Computed values

Within HSE, Fd-3m Ge(110) on I-42d ZnGeAs2(110) (remark: not checked against measurements) is found to have a barrier height for holes going from the film to the substrate of 0.49 eV and a barrier height for electrons going from the substrate to the film of 0.16 eV.
Co8NbHf3 in R3m was studied in r²SCAN, where its maximum local magnetic moment equals 1.45 Bohr magnetons, its volume magnetization μ0M equals 0.67 T, its absolute value of the spin polarization at EF equals 29 % and its magnetic energy difference ΔE = E_other − EFM (lowest-energy other order) equals 11 meV per magnetic atom.
Within PET-OMat-S (machine-learned potential), PuTe2 in P4/nmm is found to have an enthalpy of formation of -1.0 eV atom⁻¹.
Zn2CuMg3 in Cmmm was studied in r²SCAN, where its Re(ε) at 633 nm equals -33 and its imaginary part of the dielectric function at 633 nm equals 13.
C12H16I3KMnO15 in P1 was studied in r2SCAN+U+rVV10, where its size of the Mn NMR quadrupolar coupling CQ equals 24.7 MHz and its highest nuclear quadrupole resonance frequency of manganese equals 7.06 MHz.
Within r2SCAN + spin-orbit coupling, conduction-band electrons in Pb2As3O6Br in P2_1/m is found to have a thermopower at 600 K for a doping level of 1e+18 cm⁻³ of -678 μV/K, a thermopower at 600 K for a doping level of 1e+19 cm⁻³ of -480 μV/K, a thermopower at 600 K for a doping level of 1e+20 cm⁻³ of -285 μV/K and a thermopower at 600 K for a doping level of 1e+21 cm⁻³ of -108 μV/K.
VTaCu6S8 in P-4m2 was studied in r²SCAN (remark: without LO-TO splitting), where its top zone-centre optical mode equals 455 cm^-1.
NiCaGe2 in Cmcm was studied in r²SCAN, where its Ca a-axis RMS displacement at 298 K equals 0.091 angstrom, its √⟨u_b²⟩ of Ca at 298 K equals 0.097 angstrom, its root mean square atomic displacement (Ca, ∥ c, 298 K) equals 0.091 angstrom, its Ni a-axis RMS displacement at 298 K equals 0.091 angstrom, its √⟨u_b²⟩ of Ni at 298 K equals 0.086 angstrom and its root mean square atomic displacement (Ni, ∥ c, 298 K) equals 0.086 angstrom.
Within r²SCAN, CrSbSe in P213 is found to have a root-mean-square displacement of Cr along one axis at 0 K of 0.042 angstrom, a root-mean-square displacement of Sb along one axis at 0 K of 0.036 angstrom and a root-mean-square displacement of Se along one axis at 0 K of 0.040 angstrom.
Within r²SCAN, GaCu4Y5 in P4/mmm (uniaxially strained by +2.4% along [001]) is found to have a ⟨ε⊥⟩ of -0.633 %.
Experiment gives Ti3SiC2 (P63/mmc) a volume of 12.06 Å³/atom (diffraction). alpha-Ti3SiC2 was studied in r²SCAN, where its mean atomic volume equals 12 Å³/atom.
Within r²SCAN, Fe2Ni in Pnma is found to have an unscreened plasma frequency of 6.00 eV, a vF,rms of 5.02 ×10⁵ m/s, a ρλ of 10.0 ×10⁻¹⁶ Ω m², a smallest principal plasma frequency of 5.95 eV, a maximum plasma frequency of 6.09 eV and a ρλ product along the best axis of 8.95 ×10⁻¹⁶ Ω m².
The (13-41) surface of MgTi6Ru7 in R-3 was studied in r²SCAN, where its surface formation energy equals 2.9 J/m2.
Ce2CsCl6 in P-31m was studied in r2SCAN+U, where its volume magnetization μ0M equals 0.096 T.
Within r²SCAN, Ga9In3Cu2 in Immm is found to have an unscreened plasma frequency of 6.53 eV, a vF,rms of 9.71 ×10⁵ m/s, a ρλ of 11.9 ×10⁻¹⁶ Ω m², a smallest principal plasma frequency of 6.05 eV, a maximum plasma frequency of 7.15 eV and a ρλ product along the best axis of 10.4 ×10⁻¹⁶ Ω m².
Co3VTi4 in Pmmm was studied in r²SCAN, where its volume magnetization μ0M equals 0.001 T and its degree of spin polarisation at the Fermi energy equals -72 %.
Within r²SCAN, NpBa3NaO6 in R-3c is found to have a hole eff. mass (ab plane) of 24 m_e and a m*h,∥c of 8.8 m_e.
Within GGA-PBEsol, Ti3ZrN4 in Cmmm is found to have a D(E) averaged from about 0.2 eV below to about 0.2 eV above EF of 0.406 states/eV per atom.
Within GGA-PBEsol, Rb2KTcO4 in I-4 (at 7.5 GPa) is found to have a softest optical mode frequency at q = 0 (negative if unstable) of 81.63 cm^-1.
skutterudite Ge3Ir2Se3(10-11) was studied in r2SCAN+rVV10, where its surface formation energy equals 1.2 J/m2.
Within r²SCAN, ScHoO2Se in P2_1/m is found to have a splitting of the top two valence bands of 0.28 eV.
WTlAsO6 in Ima2 was studied in r²SCAN, where its shortest W–O bond length equals 1.78 angstrom, its shortest As–O bond length equals 1.82 angstrom and its shortest Tl–O bond length equals 2.78 angstrom.
Conduction-band electrons in Hf2N2Se in P6_3/mmc was studied in r2SCAN + spin-orbit coupling (remark: The undoped crystal's own electrons and holes change the coefficient by 10 μV/K or more up to 10¹⁸ per cm³ at 900 K, and the second set's often at heavier doping and lower temperature too. Those values hang on the gap, and on giving electrons and holes the same relaxation time. r2SCAN usually makes a gap too narrow), where its thermopower at 300 K for a doping level of 1e+18 cm⁻³ equals -455 μV/K, its thermopower at 300 K for a doping level of 1e+19 cm⁻³ equals -261 μV/K, its thermopower at 300 K for a doping level of 1e+20 cm⁻³ equals -98 μV/K and its thermopower at 300 K for a doping level of 1e+21 cm⁻³ equals -24 μV/K.
La2Li2Ge3 in Cmcm was studied in r²SCAN, where its enthalpy of formation equals -0.8 eV atom⁻¹.